DFT results

With r2SCAN, we obtain for YScO2 (No. 166) a bulk modulus of 149 GPa.
Calculations on Cu3CoFe8O16 (No. 53) with r2SCAN yield a largest atomic moment of 3.79 μB, a magnetisation of 0.16 T and a lead of parallel spins over the best other order of -261 meV per magnetic atom.
Calculations on Sc5Mg2RuRh2 (No. 127) with r2SCAN yield a resistivity times mean free path along worst axis of 46.3 ×10⁻¹⁶ Ω m².
Calculations on Sr4Ta2O9 (P21/c) with HSE06 yield a computed least direct gap of 5.30 eV, a computed band gap with spin-orbit coupling of 5.26 eV and a computed least direct gap with spin-orbit coupling of 5.26 eV. When Sr4Ta2O9 (cubic) is measured, the band gap is 4.81 eV (powder).
Calculations on Pt2Sn3 (No. 194) with r2SCAN yield a reflectance (450 nm) of 64 %, a reflectance (550 nm) of 58 %, a reflectance (633 nm) of 57 % and a reflectance (650 nm) of 58 %.
With AM05, we obtain for BaCu2O2 (I41/amd) a volume of 16.3 Å³/atom. In experiments on BaCu2O2 (I41/amd), the volume is 16.48 Å³/atom (diffraction).
Calculations on GeSi7 (No. 156) with r2SCAN yield a volume of 20.4 Å³/atom.
Calculations on AuSn4Te5 (No. 139) with r2SCAN+rVV10 yield a bulk modulus of 52 GPa.